First-principles data

AlB3N4 (P-4m2) by GGA-PBEsol → mean atomic volume 7 Å³ per atom
HfTiNi₂ (Fm-3m, no. 225) by r²SCAN → ΔEf -0.3 eV per atom
NaOsAlH6 (F-43m) by r2SCAN+rVV10 → mean atomic volume 8 Å³ per atom
β-Bi₂Pd, uniaxially strained by -3.6% along [110] by PBE+D3(BJ) (remark: doubtful) → total energy per atom referenced to zero strain 5.349 meV/atom
Cs₂GaIBr₆ (C2/c, no. 15) by r2SCAN+rVV10 → ΔEf -1.3 eV per atom
RaHgSe₂ (Amm2, no. 38) by r2SCAN+rVV10 → density 7.37 g/cm^3, signed distance to the hull of all other phases (positive above) -5 meV/atom, cohesive energy (E_coh) 3.26 eV per atom
Si₂GeC (P-4m2, no. 115) by SCAN (remark: doubtful: it includes the strain energy of another functional's geometry) → ΔE_mix vs. F-43m SiC and F-43m SiGe 448.8 meV/atom
Na₂Ga₃ (I4/mmm, no. 139) by r2SCAN+rVV10 → density 3.73 g/cm^3, cohesive energy (E_coh) 2.42 eV per atom
In3I2Cl (C2/m) by r2SCAN+rVV10 → mean atomic volume 34 Å³ per atom
PdBrF (P2/c, no. 13) by HSE → calculated minimum direct energy gap 1.92 eV
MnS2 (Fd-3m), (001) surface, 7.0 Å film by GGA-PBEsol → calculated energy gap 0.0 eV [observed: bulk MnS2 (Pa-3): band gap 2.0 eV (approximate value quoted from Zhou et al.)]
GaAlP₂(100) slab (P-4m2, no. 115), film thickness 5.8 Å by GGA-PBE → surface energy per unit area 0.9 J/m²